Crystal, Space group, Case, Theory, Remark, Result, measured
C6H3Cl2OTl, P21/c, "C vacancy, site 4e at 0.46 0.19 0.6", r²SCAN+rVV10 with HSE06 band edges, further charges may be stable, "zero-phonon transition energy for electron capture by the q = +1 defect 3.35 eV; structural relaxation energy after a defect of charge +1 captures an electron 0.53 eV; average phonon energy for electron capture in charge state +1 125 meV; classical electron capture barrier ΔE_b (initial charge +1) 3.71 eV; E_em (radiative e⁻ capture, initial charge +1) 2.82 eV; luminescence band width at 300 K for capture of an electron by the defect with charge +1 0.61 eV", -
Pb2(C2O4)Cl2, C2/m, -, r2SCAN, -, C44 17.6 GPa; C55 20.1 GPa; C66 15.2 GPa; C15 -0.2 GPa; C25 2.2 GPa; C35 1.0 GPa, -
Cu2HgSnSe3S, Cm, -, r2SCAN, -, average phonon wavenumber 140 1/cm; T_D derived from the average phonon frequency 268 K; widest phononic band gap 29 1/cm; zero-point energy (ZPE) 26.0 meV per atom; mass-specific isochoric heat capacity at 298 K 0.266 kJ/(kg K), -
C4H12CuN2O4, P2_1/c, external pressure of 0.5 GPa, optB86b-vdW+U, doubtful, harmonic average of the effective mass of holes over crystal directions 4.526 m0, -
calcium pyrotantalate, C2/m, O self-interstitial, HSE06, -, (-1/-2) level relative to the valence band maximum 3.42 eV; (-1/-2) level's depth below the conduction band minimum 2.83 eV, -
Ti3Ni2Au3, P-62m, "Sc substituting for Ti, 1 in 9", HSE06, "doubtful: the average over energy may be far from the value at the Fermi level itself, and can even change the other way", N(E) within ~0.4 eV of E_F 0.499 states/eV per atom, -
triiron silicide, Pm-3m, -, r2SCAN, -, rigidity modulus 78.9 GPa; Young's modulus 205 GPa; Poisson's ratio 0.30; ρ 6.98 g/cm^3; B 168 GPa; elastic anisotropy index Aᵁ 2.2, "Fe3Si (D0_3, Fm-3m): density 7.25 g/cm³ (from lattice parameters); Fe3Si (Fm-3m): shear modulus 88 GPa (experimental value quoted from Rausch and Kayser), Young's modulus 200 GPa (polycrystal, 293 K, flexural resonance)"
rutile tin(IV) oxide, -, (110)-plane biaxial strain: +2.4%, rigid-ion Morse (force field), -, elastic strain energy 20.63 meV per atom; mean biaxial stress (tension positive) 10.94 GPa, -